First-principles data

SnKCsO3 (C2/c, #15) was studied in r2SCAN meta-GGA, where its hole mass (along c) equals 0.98 m_e, its hole mass (normal to the bc plane) equals 40 m_e and its hole mass (along b) equals 42 m_e.

PdCs2F3Br (Amm2, #38) (biaxially strained by -0.75% in the (001) plane) was studied in HSE06 hybrid DFT, where its volume equals 27.2 Å³/atom.

Cd5ZnTe3SSe2 (Cm) was studied in Stillinger-Weber (force field), where its shear modulus (Hill average) equals 25.89 GPa, its Young's modulus (Hill average) equals 66.45 GPa, its highest zone-centre vibration of the computed cell equals 395.3 cm⁻¹, its energy of mixing from Cd5ZnS4Se2 and Cd5ZnTe4Se2 in the Cm structure equals 12.14 meV/atom, its Poisson's ratio (Hill average) equals 0.283 and its longitudinal speed of sound in a polycrystal equals 3.883 km/s.

Within HSE06 hybrid DFT, Sc8GeSe4S3 (R-3m, #166) is found to have a calculated band gap of 0.00 eV.

Sr3Mn2O6 (I4/mmm) was studied in HSE06 hybrid DFT, where its electronic permittivity equals 4.39, its refractive index equals 2.10, its birefringence equals 0.106, its reflectance below the gap equals 0.125 and its electronic polarisability equals 18.8 Å³ per formula unit.

C23H19N3S2 (C2, #5) was studied in r2SCAN+rVV10, where its electrons per atom (filled shells, C 2p) equals 2.8, its band centre from the valence band top (filled shells, C 2p) equals -4.70 eV, its electrons per atom (filled shells, H 1s) equals 0.7, its band centre from the valence band top (filled shells, H 1s) equals -5.51 eV, its electrons per atom (filled shells, N 2p) equals 3.5 and its band centre from the valence band top (filled shells, N 2p) equals -3.40 eV.

Within r2SCAN meta-GGA, In3Zn4MgBa2 (P-4m2, #115) is found to have a colour CIELAB (L*) of 79, a colour CIELAB (a*) of 0.00, a colour CIELAB (b*) of 0.00 and a colour CIELAB (C*) of 0.00.

Within DFT (PBEsol), Ga7P5Sb2 (R3m, #160) (biaxially strained by +1.5% in the (10-10) plane) is found to have a strain normal to the (10-10) plane of -1.013 %.

VLaN3 (P1, #1) was studied in r2SCAN meta-GGA, where its elastic constant (C45) equals -8.0 GPa, its elastic constant (C46) equals 2.0 GPa and its elastic constant (C56) equals 15.4 GPa.

SrCN2 (strontium cyanamide) (Pnnm, #58) was studied in r2SCAN+rVV10, where its volume equals 16.6 Å³/atom. When SrCN2 (R-3m) is measured, the volume is 17.12 Å³/atom (293 K, diffraction).

Sr3Ba3Se2Te4 (C2, #5) was studied in r2SCAN+D3(BJ) (remark: doubtful: it includes the strain energy of another functional's geometry), where its formation energy equals -2.17 eV/atom.

Within r2SCAN meta-GGA, FeMn2Ge (I-4m2, #119) is found to have a formation energy of -0.11 eV/atom.

GaCoGe (F-43m, #216) was studied in r2SCAN meta-GGA, where its nearest neighbours (Co–Ga) equals 2.42 Å and its nearest neighbours (Co–Ge) equals 2.42 Å.

Zn3Ni (I4/mmm, #139) was studied in r2SCAN meta-GGA, where its volume equals 12.6 Å³/atom.

Ba2SrTeO6 (C2/m) (at 300 K) was studied in r2SCAN meta-GGA, where its cubic forces at classical thermal displacements percent of harmonic equals 14, its four phonon percent of heat carrying phonons scattering equals 28 and its tunnelling percent of conductivity equals 30.

Within HSE06 hybrid DFT, Sn2Zn2MgSe5 (R3m, #160) is found to have a volume of 22.5 Å³/atom.

Mg on In's site in zinc-blende InAs (F-43m) (in the growth that favours it most) was studied in r2SCAN+rVV10 with HSE06 band edges, where its formation energy with Fermi level in mid gap equals 0.60 eV.

Within r2SCAN meta-GGA, AcLaO2Te (I4mm, #107) is found to have a bulk over shear modulus of 2.03, a longitudinal sound speed of 3.91 km/s, a transverse sound speed of 2.14 km/s, a mean sound speed of 2.38 km/s, a Debye temperature of 247 K and a minimum lattice thermal conductivity of 0.55 W/(m K).

Within r2SCAN meta-GGA, MgPd4Pt2 (C2/m) is found to have a plasma frequency of 3.45 eV, a rms Fermi velocity of 2.51 ×10⁵ m/s, a resistivity times mean free path of 12.4 ×10⁻¹⁶ Ω m², a lowest plasma frequency of 3.11 eV, a highest plasma frequency of 3.80 eV and a resistivity times mean free path along best axis of 9.74 ×10⁻¹⁶ Ω m².

Hf5In3 (P4/mmm) was studied in r2SCAN meta-GGA, where its states at Fermi level with spin-orbit coupling equals 0.78 per eV per atom.

Within r2SCAN meta-GGA, B2 CoSc is found to have a nearest neighbours (Sc–Co) of 2.72 Å.

Within r2SCAN+rVV10, Sr2Sb (I4/mmm, #139) is found to have a states at Fermi level with spin-orbit coupling of 0.27 per eV per atom.

Within r2SCAN+rVV10, glassy 28.5Al2O3·54HfO2·17.5Nb2O5 (remark: a learned potential made the glass) is found to have a harmonic heat capacity (500 K) of 0.489 J/(g K) and a harmonic heat capacity (600 K) of 0.510 J/(g K).

Within r2SCAN meta-GGA, NbMo3Ga2C2 (P3m1) is found to have a permittivity at 633 nm (ε1) of 1.6 and a permittivity at 633 nm (ε2) of 15.